At the r2SCAN+rVV10 level, Hg5 Se4 Te1 (space group P3m1) shows a shear modulus of 11.7 GPa, a Young's modulus of 32.5 GPa, a Poisson's ratio of 0.39, a mass density of 7.97 g/cm³, a B of 49.9 GPa and an elastic anisotropy index Aᵁ of 0.46.
At the r2SCAN+rVV10 level, C$_{6}$H$_{6}$CeNO$_{8}$S (space group P$\bar{1}$) shows a shear modulus of 18.8 GPa, a Young's modulus of 49.0 GPa, a Poisson's ratio of 0.30, a mass density of 2.72 g/cm³, a B of 37.7 GPa and an elastic anisotropy index Aᵁ of 3.6.
At the r2SCAN level, Cu3 In2 Pt3 (space group Pmmm) shows a shear modulus of 61.6 GPa, a Young's modulus of 165 GPa, a Poisson's ratio of 0.34, a mass density of 13.9 g/cm³, a B of 173 GPa and an elastic anisotropy index Aᵁ of 0.41.
According to r2SCAN, Ca3Au2Zn2P4 (space group P-3m1) has a shear modulus of 41 GPa and a Young's modulus of 103 GPa.
In experiments on LiAl (Fd-3m), the density is 1.725 g/cm³ (δ, cubic). According to r2SCAN, β-LiAl (space group Fd$\bar{3}$m) has a shear modulus of 41.1 GPa, a Young's modulus of 96.9 GPa, a Poisson's ratio of 0.18, a mass density of 1.77 g/cm³, a B of 50.4 GPa and an elastic anisotropy index Aᵁ of 1.4.
At the r2SCAN level, Ba1 O3 Zn2 (space group Immm) shows a shear modulus of 55.7 GPa, a Young's modulus of 146 GPa, a Poisson's ratio of 0.31, a mass density of 6.59 g/cm³, a B of 128 GPa and an elastic anisotropy index Aᵁ of 0.61.
In experiments on Li (Im-3m), the shear modulus is 4.24 GPa (bcc, 298 K), the Young's modulus is 11.7 GPa (bcc), the Poisson's ratio is 0.36 (bcc, polycrystal, derived from measured elastic moduli), the density is 0.53 g/cm³ (bcc, 298 K) and the bulk modulus is 11.6 GPa (experimental value quoted from Kittel's table). According to r2SCAN, Li (space group Im$\bar{3}$m) has a shear modulus of 4.5 GPa, a Young's modulus of 12.2 GPa, a Poisson's ratio of 0.34, a mass density of 0.55 g/cm³, a B of 13.0 GPa and an elastic anisotropy index Aᵁ of 12.
According to r2SCAN, Ge1 Zr2 (space group P$\bar{6}$2m) has a shear modulus of 73 GPa and a Young's modulus of 183 GPa.
According to r2SCAN, In1 Ti2 V1 (space group P4/mmm) has a shear modulus of 46 GPa.
According to r2SCAN, Co4 Ga1 Mn2 Sn1 (space group R$\bar{3}$m) has a shear modulus of 94.9 GPa, a Young's modulus of 241 GPa, a Poisson's ratio of 0.27, a mass density of 8.99 g/cm³, a B of 175 GPa and an elastic anisotropy index Aᵁ of 1.0.
At the r2SCAN+rVV10 level, La5 Te4 Zn1 (space group I4/m) shows a shear modulus of 28.3 GPa, a Young's modulus of 72.8 GPa, a Poisson's ratio of 0.29, a mass density of 6.36 g/cm³, a B of 57.0 GPa and an elastic anisotropy index Aᵁ of 2.7.
At the r2SCAN level, Cu1 Rh1 Se4 (space group P2/m) shows a shear modulus of 32.8 GPa, a Young's modulus of 80.6 GPa, a Poisson's ratio of 0.23, a mass density of 6.46 g/cm³, a B of 45.8 GPa and an elastic anisotropy index Aᵁ of 0.81.
According to r2SCAN+rVV10, Bi2 Cl1 Nd1 O4 (space group P4/mmm) has a shear modulus of 39 GPa and a Young's modulus of 100 GPa.
At the r2SCAN+U level, Mg1 O4 Ti2 (space group I4$_{1}$/a) shows a shear modulus of 66 GPa and a Young's modulus of 174 GPa.
According to r2SCAN, Ga2 La6 Ru1 (space group P$\bar{6}$2m) has a shear modulus of 13.5 GPa, a Young's modulus of 37.2 GPa, a Poisson's ratio of 0.37, a mass density of 6.80 g/cm³, a B of 49.4 GPa and an elastic anisotropy index Aᵁ of 0.18.
According to r2SCAN, Cu2 Eu1 Sn2 (space group C2/m) has a shear modulus of 35.0 GPa, a Young's modulus of 90.0 GPa, a Poisson's ratio of 0.28, a mass density of 7.97 g/cm³, a B of 69.3 GPa and an elastic anisotropy index Aᵁ of 0.64.